Simulation summary

r²SCAN+rVV10 run on amorphous In37Sn36Zn27 oxide (remark: a learned potential made the glass; this method failed its lab check; its conductivities tend to be low) finished: κAF(300 K) = 0.814 W/(m K), thermal diffusivity at room temperature = 0.319 mm²/s
r²SCAN+rVV10 with HSE06 band edges run on F-43m indium arsenide (110)/P3121 tellurium (10-10) heterojunction finished: valence band offset Ev(film) − Ev(substrate) = -0.506 eV, conduction band offset Ec(film) − Ec(substrate) = -0.627 eV
r2SCAN run on Ir2Ba3O9 [R-3c] finished: electron effective mass in the ab plane = 11 mₑ, electron m* (∥ c) = 18 mₑ
PBEsol run on CaCuAs [P-6m2], (11-20) surface, 10.2 Å film finished: electronic DOS in a window of about ±0.2 eV centered on the Fermi energy = 0.230 states/eV per atom
LDA run on GaV [Cmcm], under biaxial strain of +1.5% in the (001) plane finished: electronic DOS in a window of about ±0.2 eV centered on the Fermi energy = 0.632 states/eV per atom, avg. Fermi velocity vF = 2.667 10⁵ m/s, strain energy = 4.292 meV/atom, direction-averaged in-plane stress σip (positive for tension) = 3.017 GPa
r2SCAN run on tetragonal Mn2Sb [P4/nmm] finished: mean atomic volume = 18.9 A^3/atom; vs lab value: volume 18.17 Å³/atom (diffraction)
r2SCAN run on GaNi2Y2 [C2/c] finished: principal EFG component Vzz at the Ga site = -2.99 ×10²¹ V/m², EFG asymmetry (Ga) = 0.43, absolute value of the nuclear quadrupole coupling constant of gallium = 12.4 MHz, highest nuclear quadrupole resonance frequency of gallium = 6.36 MHz
r²SCAN+DMFT at 600 K run on K2NiF4-type VSr2O4 finished: relative DMFT spectral weight of the magnetic ions at the poorer gap edge (taken as 0 for no gap or a gap set by a wide band) = 0.00 %
r²SCAN+rVV10 run on Fr2PoSe2 [Cmc21] finished: average volume of francium atoms by Bader partitioning = 44.2 Å3, average volume of polonium atoms by Bader partitioning = 41.2 Å3, average volume of selenium atoms by Bader partitioning = 42.9 Å3
HSE06 with r²SCAN's spin-orbit shift run on Mo0.5W0.5Se2 on WTe2 finished: theoretical band gap Eg of the bottom layer = 1.139 eV, theoretical band gap Eg of the top layer = 1.759 eV
r2SCAN run on ordered Rb0.5Li1.5Se [C2/m] finished: average partial charge on rubidium by Bader partitioning = 0.81 e, average partial charge on lithium by Bader partitioning = 0.87 e, average partial charge on selenium by Bader partitioning = -1.71 e
PBEsol+D3(BJ) run on indium nitride [R3m] (remark: doubtful: it includes the strain energy of another functional's geometry) finished: E_form = -0.09 eV/atom; vs lab value: InN (wurtzite, P63mc): formation enthalpy -21 kJ/mol, or -0.109 eV/atom (298 K)